Calculated properties

Calculations on the V_Hf–Ti_Hf pair in monoclinic HfO2 with HSE06 hybrid DFT (remark: the host may rearrange around Ti_Hf–v_Hf(-1); Ti_Hf–v_Hf can rearrange into a lower defect) yield a net spin moment at charge -1 of 1 μB.
Calculations on MnFeSn4 (I422) with r2SCAN meta-GGA yield a worst-axis resistivity scaling figure of merit ρ_0 × λ of 26.1 ×10⁻¹⁶ Ω m².
Calculations on Al_i in ordered In0.25Al0.75P (#215) with HSE06 hybrid DFT (remark: further charges may be stable) yield a ZPL position for hole capture by a center of charge +2 of 1.24 eV, a reorganisation energy λ for hole capture by a centre of charge +2 of 0.12 eV, a vertical emission energy for radiative hole capture by the +2 state of 1.12 eV and an emission FWHM at 300 K for hole capture in charge state +2 of 0.19 eV.
Calculations on a (10-10)-oriented SrPt2CuSi2 surface (#164) (14.4 Å film) with HSE06 hybrid DFT yield a theoretical band gap of 0.0 eV.
With r2SCAN meta-GGA, we obtain for Zr3Ti2Co4 (C2/m) a ⟨q_Bader⟩(Zr) of 1.35 e, a ⟨q_Bader⟩(Ti) of 1.08 e and a ⟨q_Bader⟩(Co) of -1.55 e.
Calculations on SnIrTe4 (#12) with r2SCAN+rVV10 yield a DOS(E_F) of 0.42 per eV per atom.
With r2SCAN+rVV10 and r2SCAN, we obtain for paraguanajuatite (Bi2Se3) an average electronic dielectric constant of 15.80. Measurements on Bi2Se3 (R-3m) find an electronic permittivity of 25.6 (in the basal plane, infrared reflectivity).
With HSE06 hybrid DFT, we obtain for BiO2 (#15) (-1.6% uniaxial strain along [100]) (remark: doubtful: this method may have relaxed the cell to another structure than the given one) a theoretical band gap of 2.6 eV. When unstrained BiO2 (C2/c) is measured, the optical gap is 2.0 eV (at an unstated temperature).
Calculations on CdSb (#61) (on the r2SCAN+rVV10 structure) with LC-ωPBE yield a theoretical band gap of 4.3 eV. Measurements on it find a band gap of 0.48 eV (orthorhombic).
With r2SCAN meta-GGA, we obtain for Gd3ScO6 (#36) (at 300 K) an ω at 50% κ_ph accumulation (100 nm grains) of 60 cm^-1 and an ω at 90% κ_ph accumulation (100 nm grains) of 247 cm^-1.
Calculations on FeRh5Zn4 (#123) with r2SCAN meta-GGA (remark: metallic, and in good metals electrons carry most of the heat) yield a bulk-to-shear modulus ratio of 2.28, a longitudinal elastic wave velocity (v_l) of 5.53 km s⁻¹, a transverse speed of sound of 2.91 km s⁻¹, a Debye sound velocity v_D of 3.26 km s⁻¹, a θ_D of 409 K and a κ_min of 1.1 W/m-K.
Calculations on PtRh2S4 (#227) with r2SCAN meta-GGA yield a DOS(E_F) of 0.53 per eV per atom.
Calculations on W on Ta's site in AgCu2TaSe4 (P-42m) (in the growth that favours it most) with r2SCAN+rVV10 with HSE06 band edges yield a charge-state +1 formation energy (E_F at the VB maximum) of 0.21 eV, a charge-state 0 formation energy (E_F at the VB maximum) of 1.49 eV and a charge-state -1 formation energy (E_F at the VB maximum) of 3.60 eV.
With r2SCAN meta-GGA, we obtain for a (010)-oriented La2Rh2Ga surface (#64) (top layer La, then Rh) a perpendicular relaxation of the outermost lanthanum atoms away from the slab's central plane of 0.10 Å.
Calculations on Ge2SbTe4 (P-1) with DFT (PBEsol) yield an average DOS within approximately ±0.4 eV of the Fermi level of 0.361 states/eV per atom.
With DFT-LDA, we obtain for CoNiIn3 (#21) a mean atomic volume of 17 Å3/atom.
With r2SCAN meta-GGA, we obtain for Ba2In3Ga4Sn (#115) an unscreened Drude plasma energy of 4.88 eV, a smallest principal value of unscreened ħω_p of 2.11 eV, a lowest-energy plasmon of 11.28 eV, a plasmonic quality factor −ε_1/ε_2 at 633 nm of 0.05, an absorptance averaged over the solar spectrum in the opaque limit of 37 % and a T_lum (film thickness 10 nm) of 17 %.
Calculations on LaAuSnTe3 (#63) with r2SCAN+rVV10 shifted to the HSE06 gap yield a theoretical onset energy in excess of the band gap E_g of 0.80 eV, a direct optical absorption onset E_onset at 10 μm⁻¹ of 1.54 eV, an α at 589 nm (direct transitions only) of 28 per μm and a maximum theoretical PV efficiency for a 0.5-micrometer-thick absorber (direct absorption only) of 10.0 %.
Calculations on In on Zn's site in wurtzite ZnTe (P63mc) (in the growth that favours it most) with r2SCAN+rVV10 with HSE06 band edges (remark: further charges may be stable) yield an energy of defect formation with the Fermi level at the gap centre of 0.64 eV.
With r2SCAN meta-GGA, we obtain for Ru2Zn3Sn2 (#62) a DOS(E_F) of 0.26 per eV per atom.
With DFT (PBEsol), we obtain for BiNbO4 (I41/amd) a bulk modulus B of 122 GPa.
Calculations on C12H14ClN5O2S (#2) with r2SCAN+rVV10 yield an electron density-of-states effective mass of 3.2 m_e, an effective density of states at the conduction band edge at 300 K of 1.5e+20 cm⁻³, a CB1–CB2 separation of 0.02 eV, a m_h* of 9.4 m_e, a hole density-of-states effective mass of 9.2 m_e and a 300 K effective density of valence-band states N_V of 7e+20 cm⁻³.
Calculations on an AlAs(110)/HfS2(0001) stack with r2SCAN+rVV10 yield a work of interfacial separation of 0.211 J/m2, a shortest interatomic distance across the interface of 3.34 Å and an interface dipole potential of -0.127 eV.
Calculations on the interface of SiGe (Ge fraction 0.5) with SiGe (Ge fraction 0.96875) (substrate: Si0.5Ge0.5(001)) with HSE06 with spin–orbit coupling yield a conduction band offset of Si0.03125Ge0.96875 with respect to Si0.5Ge0.5 of 0.243 eV, a valence band offset of Si0.5Ge0.5 with respect to Si0.03125Ge0.96875 of -0.492 eV, a theoretical energy gap of Si0.5Ge0.5 of 0.968 eV and a theoretical energy gap of Si0.03125Ge0.96875 of 0.719 eV.
Calculations on BaSrAl2Ga2O8 (#147) (+1% biaxial strain in the (0001) plane, other dimensions held) with WC yield a total energy per atom referenced to zero strain of 2.278 meV/atom and an average in-plane stress (tensile positive) of 2.528 GPa.
With anisotropic Eliashberg theory in r2SCAN, we obtain for TaGe (Pnma) an anisotropic Eliashberg T_c (r2SCAN) of 10.0 K.
Calculations on the RhSe bilayer with r2SCAN+rVV10 (remark: this method failed a lab check: work of separation) yield an interlayer separation energy of 0.532 J/m2.
Calculations on LiTlUBr6 (#163) with r2SCAN+U yield a m_n* parallel to the (001) plane of 14 m_e and an electron effective mass along c of 28 m_e.
With r2SCAN with HSE06 band edges, we obtain for V on Cu's site in Y3CuO6 (P-1) (in equilibrium with the phases into which the crystal would decompose) (remark: further charges may be stable) an energy of defect formation with the Fermi level at the gap centre of 2.10 eV.
Calculations on FrLaS2 (#194) with HSE06 hybrid DFT yield a theoretical lowest direct bandgap of 3.55 eV, a theoretical fundamental gap including spin–orbit effects of 3.24 eV and a theoretical lowest direct bandgap including spin-orbit interaction of 3.44 eV.
With PET-OMAD-S (machine-learned potential), we obtain for Cs2ZrBr6 (#164) an elastic stiffness constant C44 of 2.98 GPa, a max. Γ phonon freq. (computed cell) of 220.4 cm^-1, a Voigt-Reuss-Hill Poisson ratio ν_VRH of 0.284, a longitudinal sound velocity v_l (polycrystalline) of 2.077 km s⁻¹, a polycrystalline transverse sound velocity of 1.141 km s⁻¹ and a Debye temperature (elastic) of 116.3 K.
With r2SCAN meta-GGA, we obtain for ScHfOs2 (#225) a bulk modulus B of 210 GPa.